{"compound": "Sc4CoNi2Rh", "space_group": "R-3m, #166", "method": "DFT-r2SCAN", "magnetic moment [μB per atom]": 0.21}
{"compound": "Sc3ZrIn4", "space_group": "Pmma, #51", "method": "DFT-r2SCAN", "magnetic moment [μB per atom]": 0.00}
{"compound": "Na4Pu3SbS8", "space_group": "R-3m, #166", "method": "DFT-r2SCAN", "magnetic moment [μB per atom]": 0.94}
{"compound": "Bi2RuO6", "space_group": "C2/c", "method": "DFT-r2SCAN", "magnetic moment [μB per atom]": 0.00}
{"compound": "La2ZnIrO6 (0 1 0)", "space_group": "P21/c, #14", "system": "5.7 Å thick film", "method": "DFT-r2SCAN", "magnetic moment [μB per atom]": 0.10}
{"compound": "Fe2Ni3", "space_group": "C2/m, #12", "method": "DFT-r2SCAN", "magnetic moment [μB per atom]": 1.59, "expt.": "Fe0.4Ni0.6 (alloy, Fm-3m): saturation moment per atom 1.5 μB (magnetisation)"}
{"compound": "Am6Mg7H26", "space_group": "C2/m, #12", "method": "DFT-r2SCAN", "magnetic moment [μB per atom]": 1.08}
{"compound": "Ag2Ru2O7", "space_group": "C2/m, #12", "method": "DFT-r2SCAN", "magnetic moment [μB per atom]": 0.00}